Computed values

C$_{16}$H$_{11}$MnN$_4$O$_3$ (No. 2) by r2SCAN+rVV10 -> mean Bader basin volume V$_{Bader}$ of Mn 9.2 Å3, mean Bader basin volume V$_{Bader}$ of C 10.0 Å3, mean Bader basin volume V$_{Bader}$ of O 18.9 Å3, mean Bader basin volume V$_{Bader}$ of N 13.9 Å3, mean Bader basin volume V$_{Bader}$ of H 5.7 Å3
GaSiO$_3$ (No. 162) by r2SCAN -> ΔE$_f$ -2.5 eV per atom
V$_6$C$_5$(0001) surface (No. 151), terminated by a half-occupied layer of C over 3 V by r2SCAN -> γ$_{surf}$ 3.5 J/m²
tetragonal ZrO$_2$(101)/orthorhombic Ag$_3$PS$_4$(100) by r2SCAN+rVV10 -> work of separation W$_{sep}$ 0.58 J/m², shortest nearest-neighbour distance across the interface 2.23 angstrom, dipole-induced potential shift at the interface 0.21 eV
Rb$_3$TlO$_3$ (No. 14), electrons by HSE06 + spin-orbit coupling -> maximum power factor divided by relaxation time at room temperature 2.8 ×10¹⁰ W/(m K² s), maximum power factor divided by relaxation time at 600 K 7.6 ×10¹⁰ W/(m K² s), maximum power factor divided by relaxation time at 900 K 13 ×10¹⁰ W/(m K² s)
CsLaCuCl$_5$ (No. 15) by r2SCAN+rVV10 shifted to the HSE06 gap -> n$_∞$ 1.73, electronic part of the relative permittivity (ε$_{el}$) 2.99, index of refraction n for 589 nm light 1.77, long-wavelength refractive-index anisotropy 0.059, optical birefringence at 589 nm 0.071, V-number 24
ZnIn$_6$Ga (No. 38) by r2SCAN -> real permittivity ε′ at 633 nm -43, dielectric loss factor ε″ at 633 nm wavelength 16
LuAgSn (No. 186) by r2SCAN -> lutetium 5d occupation number per atom 2.2, barycentre of the filled part of the Lu 5d band referenced to the Fermi energy -2.85 eV, lutetium 4f occupation number per atom 14, barycentre of the filled part of the Lu 4f band referenced to the Fermi energy -5.82 eV, silver 4d occupation number per atom 9.7, barycentre of the filled part of the Ag 4d band referenced to the Fermi energy -5.76 eV
Ca4PtZn (C2/c) by r2SCAN -> CIELAB lightness L* 87, colour parameter a* -3, CIELAB b* 8, CIELAB chroma C* 8
MnIr$_5$Al$_6$ (No. 65) by r2SCAN -> density of states at the Fermi level with spin-orbit coupling 0.18 per eV per atom, cohesive energy including spin-orbit coupling 5.61 eV per atom
ZnMnGa4S8 (P-4) by r2SCAN -> single-axis rms displacement u$_{rms}$ (Zn, 0 K) 0.048 angstrom, single-axis rms displacement u$_{rms}$ (Mn, 0 K) 0.050 angstrom, single-axis rms displacement u$_{rms}$ (Ga, 0 K) 0.044 angstrom, single-axis rms displacement u$_{rms}$ (S, 0 K) 0.052 angstrom
Nb3Te4 (P63/m) by r2SCAN -> net spin moment 0.0 μ_B/atom
Cs$_3$BiO$_4$ (No. 44) by PBEsol -> ΔE$_f$ -1.3 eV per atom
Pb$_2$O$_3$ (No. 63), electrons by r2SCAN + spin-orbit coupling -> Seebeck coefficient at 900 K and a carrier concentration of 1e+18 cm⁻³ -555 μV/K, Seebeck coefficient at 900 K and a carrier concentration of 1e+19 cm⁻³ -362 μV/K, Seebeck coefficient at 900 K and a carrier concentration of 1e+20 cm⁻³ -179 μV/K, Seebeck coefficient at 900 K and a carrier concentration of 1e+21 cm⁻³ -74 μV/K
CsVOF$_3$ (No. 55) by HSE06 -> computed VBM–CBM gap 4.3 eV
YNi$_3$Zn$_2$ (No. 191) by HSE06 (remark: without LO-TO splitting) -> highest-frequency Γ mode without LO–TO splitting 293 cm⁻¹
X$_1$-La$_2$SiO$_5$(010)/orthorhombic BaZnF$_4$(010) by r2SCAN+rVV10 -> work of separation W$_{sep}$ 0.85 J/m², shortest nearest-neighbour distance across the interface 1.93 angstrom, dipole-induced potential shift at the interface -0.15 eV
Hg$_2$Zn$_3$S$_2$Te$_3$ (No. 160), under biaxial strain of -1% in the (10$\bar{1}$0) plane by HSE06 -> mean atomic volume 27 Å^3/atom
orthorhombic RuSb$_2$(110)/orthorhombic Si$_2$N$_2$O(010) by r2SCAN+rVV10 -> work of separation W$_{sep}$ 1.28 J/m², shortest nearest-neighbour distance across the interface 2.19 angstrom, dipole-induced potential shift at the interface -0.639 eV
beta-FeP4 (C2/c), (131) surface, ending in P over P and Fe, from the bulk band edges by r2SCAN -> surface electron affinity (EA) 4.4 eV
La4Au3Pb (Pmm2) by r2SCAN -> bulk elastic modulus 63 GPa
ReSTe (F-43m) by HSE06 -> ν$_H$ 0.240, polycrystalline longitudinal elastic wave velocity v$_l$ 4.130 km s⁻¹, polycrystalline transverse sound velocity 2.414 km s⁻¹, θ$_D$ from elastic constants 287.6 K
Mg$_2$Ru$_2$Ga (No. 127) by r2SCAN -> Im ε$_{inter}$ at ħω = 0.5 eV 34, Im ε$_{inter}$ at ħω = 0.75 eV 24, Im ε$_{inter}$ at ħω = 1 eV 17, Im ε$_{inter}$ at ħω = 1.25 eV 18, Im ε$_{inter}$ at ħω = 1.5 eV 22, Im ε$_{inter}$ at ħω = 2 eV 19
RuCuAl (Imma), +1% uniaxial strain along [001] by r2SCAN -> lattice parameter along the a axis 4.629 angstrom, unit-cell edge length b 5.006 angstrom, unit-cell edge length c 6.714 angstrom, calculated density 8.178 g/cm³, average nearest-neighbor distance 2.488 angstrom, d$_{min}$(Ru–first shell) 2.758 angstrom
full-Heusler Co$_2$TiSn by vdW-DF2 -> local spin moment on Co 1.08 Bohr magnetons, local spin moment on Ti 0.05 Bohr magnetons [lab value: ordered moment 1.03 μB (for Co, Moment per Co)]
TiO$_2$(B), Ni atom occupying a Ti lattice site, 4i position, fractional coordinates 0.1, 0, 0.21 by r2SCAN with HSE06 band edges -> acceptor level (0/-) above E$_v$ 1.84 eV, acceptor level (0/-) below E$_c$ 2.54 eV, double acceptor level (-/2-) above E$_v$ 2.09 eV, double acceptor level (-/2-) below E$_c$ 2.29 eV
CaRuIrGa$_2$ (No. 129), 99Ru Mössbauer spectrum by r2SCAN -> Ru isomer shift δ (vs. Ru metal) -0.33 mm/s, electric quadrupole interaction parameter eQV_zz for ruthenium 0.06 mm/s, EFG tensor eigenvalue V$_{zz}$ for Ru 0.81 ×10²¹ V/m², Ru quadrupolar asymmetry parameter η$_Q$ 0.00
CH$_5$NaO$_6$P$_2$ (No. 14) by r2SCAN+rVV10 shifted to the HSE06 gap -> direct absorption onset at α = 1 μm⁻¹ 8.16 eV, computed energy difference ΔE (absorption onset minus band gap) 0.37 eV, direct absorption onset at α = 10 μm⁻¹ 9.05 eV, optical absorption coefficient for vertical transitions at a wavelength of 589 nm 0.00 per μm, maximum theoretical PV efficiency for a 0.5-micrometer-thick absorber (direct absorption only) 0.0 %
La(SH)3 (P63/m) by r2SCAN -> highest phonon frequency ω$_{max}$ 2685 cm⁻¹, average phonon frequency 596 cm⁻¹, T$_D$ derived from the average phonon frequency 1143 K, width of the largest phonon bandgap 2168 cm⁻¹, phonon zero-point energy E$_{ZP}$ 110.8 meV per atom, isochoric specific heat capacity (298 K) 0.544 kJ/(kg K)
AgAsSe$_2$ (No. 166) by r2SCAN -> CBM effective mass 0.16 m_e
ErAuAl (No. 62) by r2SCAN -> modulus of rigidity 51.1 GPa, modulus of elasticity in tension 132 GPa, Poisson's ratio ν 0.29, calculated density 10.7 g/cm³, bulk modulus −V(∂P/∂V) 107 GPa, universal anisotropic index 0.23
La$_6$Au$_5$Ga (No. 71) by r2SCAN -> density of states at the Fermi level with spin-orbit coupling 0.69 per eV per atom